When A15 Mo$_{3}$Ga is calculated with PBEsol, the volume is 14.8 Å³ per atom. In the lab, it shows a volume of 15.05 Å³/atom (35 K, diffraction).

When α-dicesium molybdate [No. 62] is calculated with r2SCAN+U, the volume is 23.2 Å³ per atom. Measurements on it find a volume of 23.15 Å³/atom (diffraction).

When Ag1 Na1 Se1 [No. 129] is calculated with HSEsol, the volume is 21.2 Å³ per atom.

We ran r2SCAN+U on Li2CrO2F [P-3m1] and found that its volume is 8.5 Å³ per atom.

We ran r²SCAN on Rb2SbF5 [I4mm] and found that its volume is 20.5 Å³ per atom.

We ran rev-vdW-DF2 on β-hafnium chloronitride and found that its volume is 17.1 Å³ per atom.

When Li2Si3B2O10 [C2] is calculated with r²SCAN, the volume is 10.1 Å³ per atom.

We ran r²SCAN on hexagonal tungsten monocarbide ((0001) plane strained biaxially by +3%) and found that its volume is 10.9 Å³ per atom. In experiments on unstrained WC (P-6m2), the volume is 10.38 Å³/atom (300 K, diffraction).

We ran PBEsol on Li1 S2 Sc1 [No. 166] (ε_[1$\bar{1}$00] = +0.75%, uniaxial) and found that its volume is 17.3 Å³ per atom.

We ran PBE0 on ferroelectric LiTaO3 [R3c] and found that its volume is 10.5 Å³ per atom. In experiments on it, the volume is 10.56 Å³/atom (diffraction).

We ran r2SCAN+rVV10 on CsBaBi [Pnma] and found that its volume is 49.3 Å³ per atom.

We ran r2SCAN+U on Au1 F6 Mn1 [No. 139] and found that its volume is 17.3 Å³ per atom.

We ran r2SCAN+rVV10 on cadmium monouranate (CdUO$_{4}$) [No. 65] and found that its volume is 14.1 Å³ per atom. Experimentally, it has a volume of 14.09 Å³/atom (diffraction).

We ran PBE on Ge1 Li1 Mg1 [No. 189] and found that its volume is 17.7 Å³ per atom.

When LaPO4 [I41/amd] is calculated with PBEsol, the volume is 13.6 Å³ per atom. Measurements on LaPO4 (P21/c) find a volume of 12.74 Å³/atom (diffraction).

When C2 Si1 Zr1 [No. 160] (under 10 GPa) is calculated with LDA, the volume is 12.2 Å³ per atom.

We ran r²SCAN on Co1 Ge1 Mn2 Th1 [No. 107] and found that its volume is 18.0 Å³ per atom.

We ran PET-OMAD-S (machine-learned potential) on Cl1 F3 Li4 [No. 221] and found that its volume is 10.6 Å³ per atom.

We ran PET-OMAD-S (machine-learned potential) on diamond (carbon) ((001) plane strained biaxially by -0.8%) and found that its volume is 5.5 Å³ per atom. Experiment gives unstrained C (Fd-3m) a volume of 5.67 Å³/atom (diffraction).

We ran PBE on AlB2-type TaB2 [P6/mmm] (-1.2% uniaxial strain along [11-20]) and found that its volume is 9.2 Å³ per atom. When unstrained TaB2 (P6/mmm) is measured, the volume is 8.90 Å³/atom (diffraction).

We ran SevenNet-l3i5 (machine-learned potential) on ZrO2 [Pbcn] and found that its volume is 12.9 Å³ per atom. In the lab, ZrO2 (P21/c) shows a volume of 11.74 Å³/atom (diffraction).

When aluminium arsenite (AlAsO$_{3}$) [No. 62] is calculated with r2SCAN+D4, the volume is 9.8 Å³ per atom.

We ran r2SCAN+rVV10 on Cd1 Na1 P1 [No. 194] and found that its volume is 21.9 Å³ per atom.

We ran PET-OMAD-S (machine-learned potential) on ilmenite-type MgGeO3 [R-3] (at 12 GPa) and found that its volume is 9.2 Å³ per atom. In experiments on MgGeO3 (R-3) at ambient pressure, the volume is 9.67 Å³/atom (diffraction).

When V2C [P-3m1] is calculated with revPBE, the volume is 11.0 Å³ per atom. Measurements on V2C (Pbcn) find a volume of 10.99 Å³/atom (diffraction).

When ordered Mg$_{0.5}$Hg$_{0.5}$S [No. 115] is calculated with revPBE+D3(BJ), the volume is 23.7 Å³ per atom.

We ran PBEsol on sodium indate (NaInO$_{2}$) [No. 166] ((0001) plane strained biaxially by +2.4%) and found that its volume is 12.8 Å³ per atom.

We ran r²SCAN on LaCu [Pm-3m] and found that its volume is 24.3 Å³ per atom.

When Si4 Ta1 W1 [No. 181] is calculated with r²SCAN, the volume is 13.8 Å³ per atom.

When strontium squarate (SrC$_{4}$O$_{4}$) [No. 140] is calculated with r²SCAN, the volume is 12.4 Å³ per atom.

We ran r²SCAN on Cu2 K1 O4 Y1 [No. 123] and found that its volume is 13.0 Å³ per atom.

We ran r²SCAN on Cu3 Ga8 Lu3 [No. 71] and found that its volume is 16.7 Å³ per atom.